Computed values

Task: estimate the r²SCAN result for ZrGaSi2 (Pmma, no. 51).
Answer: cell volume per atom 18 Å^3/atom

Q: What does r2SCAN+D3(BJ)-ATM give for Hf3Sn (Pm-3n, no. 223)?
A: The cell volume per atom is 21 Å^3/atom.

Task: estimate the r2SCAN+U result for Th2PuO6 (P-3m1, no. 164).
Answer: cell volume per atom 14 Å^3/atom

Q: What does DFT-LDA give for BaPt2Au3 (P6/mmm, no. 191)?
A: The cell volume per atom is 20 Å^3/atom.

Task: estimate the r²SCAN result for Hf2CBi (R-3m, no. 166).
Answer: cell volume per atom 18 Å^3/atom

Q: What does r²SCAN give for CaAl4ON4 (R3m, no. 160)?
A: The cell volume per atom is 11 Å^3/atom.

Task: estimate the GGA-PBEsol result for Sc2SbBi (P6_3/mmc, no. 194) (at 4 GPa).
Answer: cell volume per atom 24 Å^3/atom

Task: estimate the HSE06+D3 result for Sb2Ga2SSe5 (Cm) (+1.5% uniaxial strain along [001]).
Answer: cell volume per atom 25 Å^3/atom

Task: estimate the r2SCAN+rVV10+SOC result for PbSnSeS (Pmm2, no. 25).
Answer: cell volume per atom 27 Å^3/atom

Q: What does r²SCAN give for CoPd9Pt2 (P4/mmm, no. 123)?
A: The cell volume per atom is 15 Å^3/atom.

Task: estimate the r²SCAN result for MnFeSi4 (Cmce).
Answer: cell volume per atom 13 Å^3/atom

Task: estimate the GGA-PBEsol result for ullmannite-type IrBiS.
Answer: cell volume per atom 19 Å^3/atom

Q: What does rev-vdW-DF2 give for TiSe2 (R-3m, no. 166) (at 8 GPa)?
A: The cell volume per atom is 20 Å^3/atom.
When TiSe2 (P-3m1) at ambient pressure is measured, the volume is 21.80 Å³/atom (diffraction).

Q: What does GGA-PBEsol give for Mg2AlNbO6 (R3, no. 146)?
A: The cell volume per atom is 10 Å^3/atom.

Q: What does N12 give for CsRb2Br3 (P-3m1, no. 164)?
A: The cell volume per atom is 44 Å^3/atom.

Task: estimate the SevenNet-0 (machine-learned potential) result for ZrTi4N5 (I4/mmm, no. 139).
Answer: cell volume per atom 10 Å^3/atom

Q: What does HSE give for Sc4Se3O4 (Amm2, no. 38)?
A: The cell volume per atom is 15 Å^3/atom.

Task: estimate the WC result for CdAl2GeN4 (I-42m, no. 121).
Answer: cell volume per atom 12 Å^3/atom

Q: What does r²SCAN give for EuAu4Si2 (Cmmm, no. 65)?
A: The cell volume per atom is 19 Å^3/atom.

Q: What does r²SCAN give for CdIn2SiN4 (I-42m) (at 5 GPa)?
A: The cell volume per atom is 13 Å^3/atom.

Q: What does r2SCAN+rVV10 give for KHg2F8 (C2/m, no. 12)?
A: The cell volume per atom is 17 Å^3/atom.

Task: estimate the r²SCAN result for ScPd2Al (P4/mmm).
Answer: cell volume per atom 16 Å^3/atom

Q: What does HSE give for In2O3 (P6_3/mmc, no. 194) (at 6 GPa)?
A: The cell volume per atom is 13 Å^3/atom.
When In2O3 (R-3c) at ambient pressure is measured, the volume is 12.61 Å³/atom (diffraction).

Q: What does r²SCAN give for CsBrF6 (R-3m, no. 166)?
A: The cell volume per atom is 18 Å^3/atom.
Measurements on CsBrF6 (R-3) find a volume of 17.48 Å³/atom (diffraction).